{"formula": "Zr₂CuGe₄", "sg": "Cmcm", "xc": "r2SCAN meta-GGA", "isochoric heat capacity (50 K) [J/(mol K)]": 41.3, "isochoric heat capacity (100 K) [J/(mol K)]": 109.2, "isochoric heat capacity (200 K) [J/(mol K)]": 154.0, "isochoric heat capacity (298 K) [J/(mol K)]": 164.5, "isochoric heat capacity (600 K) [J/(mol K)]": 172.2, "isochoric heat capacity (1000 K) [J/(mol K)]": 173.6}
{"formula": "lanthanum orthoniobate (LaNbO4)", "sg": "P2/c", "xc": "r2SCAN meta-GGA", "isochoric heat capacity (50 K) [J/(mol K)]": 18.6, "isochoric heat capacity (100 K) [J/(mol K)]": 51.0, "isochoric heat capacity (200 K) [J/(mol K)]": 94.2, "isochoric heat capacity (298 K) [J/(mol K)]": 116.4, "isochoric heat capacity (600 K) [J/(mol K)]": 139.2, "isochoric heat capacity (1000 K) [J/(mol K)]": 145.8}
{"formula": "In₂SnTe", "sg": "I4̄2d", "xc": "r2SCAN meta-GGA", "lowest optical phonon at the zone centre (negative if imaginary) [cm⁻¹]": 35.81, "mean linear thermal expansion coefficient at 300 K [10⁻⁶/K]": 7.176, "mean Grüneisen parameter at 300 K": 0.717, "heat capacity at constant pressure at 300 K [J/(mol K)]": 97.60, "entropy at 298.15 K [J/(mol K)]": 186.16}
{"formula": "CoPt", "sg": "C2/m", "xc": "r2SCAN meta-GGA", "energy above hull [meV/atom]": 54, "cohesive energy [eV/atom]": 5.29, "states at Fermi level [per eV per atom]": 0.74, "unenhanced Sommerfeld coefficient [mJ/(mol K²)]": 3.50, "density [g/cm³]": 15.87, "formation energy with spin-orbit coupling [eV/atom]": -0.074, "experimental value": "CoPt (P4/mmm): formation enthalpy = -25 kJ/mol (thermochemical compilation); CoPt (P4/mmm): density = 15.5 g/cm³ (permanent magnet grade)"}
{"formula": "RuAl₃", "sg": "P6₃/mmc", "xc": "PBEsol+DMFT", "electronic heat capacity coefficient γ [mJ/(mol K²)]": 2.432}
{"formula": "LaMg4Cu", "sg": "Pmma", "xc": "r2SCAN meta-GGA", "energy above hull [meV/atom]": 16, "cohesive energy [eV/atom]": 2.57, "states at Fermi level [per eV per atom]": 0.56, "unenhanced Sommerfeld coefficient [mJ/(mol K²)]": 7.92, "density [g/cm³]": 3.54}
{"formula": "Sc₆Ni₅Pd", "sg": "Cmmm", "xc": "r2SCAN meta-GGA", "energy above hull [meV/atom]": 7, "cohesive energy [eV/atom]": 4.83, "states at Fermi level [per eV per atom]": 0.64, "unenhanced Sommerfeld coefficient [mJ/(mol K²)]": 18.0, "density [g/cm³]": 5.80}
{"formula": "NdCo₂In", "sg": "Pmma", "xc": "r2SCAN meta-GGA", "energy above hull [meV/atom]": 72, "states at Fermi level [per eV per atom]": 0.58, "unenhanced Sommerfeld coefficient [mJ/(mol K²)]": 5.48, "density [g/cm³]": 8.09, "net moment without 4f moments [μB per formula unit]": 3.67}
{"formula": "NbWAl", "sg": "Imma", "xc": "PBEsol+DMFT", "electronic heat capacity coefficient γ [mJ/(mol K²)]": 4.761}
{"formula": "Sr₂CuO₂I₂", "sg": "I4/mmm", "xc": "r2SCAN+rVV10", "vibrational entropy (50 K) [J/(mol K)]": 30.1, "vibrational entropy (100 K) [J/(mol K)]": 86.8, "vibrational entropy (200 K) [J/(mol K)]": 175.0, "vibrational entropy (298 K) [J/(mol K)]": 236.6, "vibrational entropy (600 K) [J/(mol K)]": 352.8, "vibrational entropy (1000 K) [J/(mol K)]": 441.0}
{"formula": "Ni₂WCu", "sg": "P4/mmm", "xc": "PBEsol+DMFT", "electronic heat capacity coefficient γ [mJ/(mol K²)]": 6.016}
{"formula": "trigonal platinum dibismuthide (PtBi2)", "sg": "P31m", "xc": "r2SCAN+rVV10", "energy above hull [meV/atom]": 51, "cohesive energy [eV/atom]": 3.96, "states at Fermi level [per eV per atom]": 0.30, "unenhanced Sommerfeld coefficient [mJ/(mol K²)]": 2.13, "density [g/cm³]": 13.05, "formation energy with spin-orbit coupling [eV/atom]": -0.161, "experimental value": "PtBi2 (Pa-3): Sommerfeld coefficient = 2.001 mJ/(mol K²) (by relaxation calorimetry, on a single crystal); PtBi2 (pyrite, Pa-3): density = 13.526 g/cm³ (298 K)"}
{"formula": "TiPH", "sg": "P6̄m2", "xc": "r2SCAN meta-GGA", "energy above hull [meV/atom]": 0.0, "cohesive energy [eV/atom]": 4.36, "states at Fermi level [per eV per atom]": 0.04, "unenhanced Sommerfeld coefficient [mJ/(mol K²)]": 0.30, "density [g/cm³]": 4.15}
{"formula": "B19 TiAu", "case": "+0.75% uniaxial strain along [010]", "xc": "PBEsol+DMFT", "electronic heat capacity coefficient γ [mJ/(mol K²)]": 15.806}
{"formula": "perovskite YVO₃", "sg": "Pnma", "xc": "r2SCAN+U", "vibrational entropy (50 K) [J/(mol K)]": 3.5, "vibrational entropy (100 K) [J/(mol K)]": 17.5, "vibrational entropy (200 K) [J/(mol K)]": 54.5, "vibrational entropy (298 K) [J/(mol K)]": 88.5, "vibrational entropy (600 K) [J/(mol K)]": 164.0, "vibrational entropy (1000 K) [J/(mol K)]": 225.0}
{"formula": "amorphous In91Zn9 oxide", "xc": "r2SCAN+rVV10", "remark": "a learned potential made the glass", "vibrational entropy at 300 K [k_B per atom]": 2.71, "zero-point energy [meV/atom]": 59.3}